According to DFT-r2SCAN, TiScGe (space group #189) has a magnetic moment of 0.08 Bohr magnetons per atom. According to r²SCAN+U, the (1 0 0) face of CoSmO3 (space group #62) (2 O termination above Sm) has an E_surf of 1.78 J/m². At the DFT-r2SCAN level, CuPd5Ca6 (space group #71) shows an average QTAIM charge of Ca of 1.33 e, an average QTAIM charge of Pd of -1.40 e and an average QTAIM charge of Cu of -0.98 e. At the PBEsol+SOC level, Ir7In (space group Fm-3m) shows an electronic density of states near the Fermi level (within about 0.2 eV) of 0.824 states/eV per atom. At the DFT-r2SCAN level, Ir4FeV5 (space group #123) shows a reflectance at a wavelength of 450 nm of 61 %, a reflectance at a wavelength of 550 nm of 58 %, a reflectance at a wavelength of 633 nm of 58 % and a reflectance at a wavelength of 650 nm of 58 %. According to DFT-PBEsol, AlCuTe2 (space group #122) has a lowest optical phonon frequency at Γ (imaginary shown as negative) of 57.22 cm⁻¹, a directionally averaged lattice thermal conductivity κL at 300 K of 12.40 W m⁻¹ K⁻¹, a 300 K lattice thermal conductivity (LTC) transverse to the c axis of 12.50 W m⁻¹ K⁻¹, a c-axis lattice thermal conductivity at 300 K of 12.21 W m⁻¹ K⁻¹ and a Tr(κL)/3 at 300 K with zero isotopic mass variance of 12.71 W m⁻¹ K⁻¹. In experiments on it, the thermal conductivity is 0.032 W/(cm K) (chalcopyrite), the thermal conductivity is 5.6 W/(m K) (300 K, less the electrons' part) and the thermal conductivity is 0.0325 W/(cm K) (chalcopyrite). At the DFT-r2SCAN level, CaPbB2O6 (space group #148) shows an EFG Vzz (Ca) of -2.36 ×10²¹ V/m², an asymmetry parameter η of the Ca EFG tensor of 0.00, a Ca quadrupolar coupling constant CQ (absolute value) of 2.33 MHz, a highest zero-field quadrupole resonance frequency of the Ca nuclei of 0.499 MHz, an EFG Vzz (Pb) of -2.53 ×10²¹ V/m² and an asymmetry parameter η of the Pb EFG tensor of 0.00. At the r²SCAN+rVV10 level, C4H10N8O8 (space group P21/c) shows a number of 2p electrons per nitrogen atom in filled states of 2.6 and an occupied N 2p band centre relative to the VBM of -5.94 eV. At the r²SCAN+U level, Ga2Ni3GeO8 (space group #198) (remark: the magnetic order is undecided) shows a magnetic moment of 0.00 Bohr magnetons per atom. According to DFT-r2SCAN, AlCuGeS4 (space group #82) (300 K) has a κL ∥ a (within one 100 nm grain) of 3.2 W m⁻¹ K⁻¹, a lattice contribution to the thermal conductivity along b within one grain of size 100 nm of 3.2 W m⁻¹ K⁻¹ and a c-axis κph within one 100 nm crystallite of 4.5 W m⁻¹ K⁻¹. According to DFT-PBEsol, ordered Mg0.5Cd0.5Se (space group #115) has a volume per atom of 27.1 Å^3/atom. At the r²SCAN+rVV10 level, CuPdCe2Sb4 (space group #115) shows a volume per atom of 24.0 Å^3/atom. At the DFT-r2SCAN level, CuRhTi (space group #107) (remark: metallic, and in good metals electrons carry most of the heat) shows a B/G of 3.41, a longitudinal sound velocity of 5.48 km/s, a transverse acoustic velocity of 2.52 km/s, an average speed of sound of 2.84 km/s, a Debye temperature (ΘD) of 352 K and a κph,min of 1.0 W m⁻¹ K⁻¹. At the r²SCAN+U level, VSrF6 (space group #2) shows a site-projected magnetic moment of V of 0.77 Bohr magnetons. At the DFT-r2SCAN level, TaScO4 (space group #15) shows a hole effective mass at 18° from the a* axis of 1.4 m_0, a hole effective mass at 18° from the c axis of 3.4 m_0 and a hole effective mass along b of 8.5 m_0. At the DFT-r2SCAN level, SnCrAgS4 (space group #74) shows an antiferromagnetic ordering temperature of 101 K, a mean-field ordering temperature of 154 K, a Curie-Weiss temperature θCW of 18 K, a magnon band width of 45 meV, a maximum spin-wave velocity of 9.3 km/s and a minimum magnon velocity v_min of 6.4 km/s.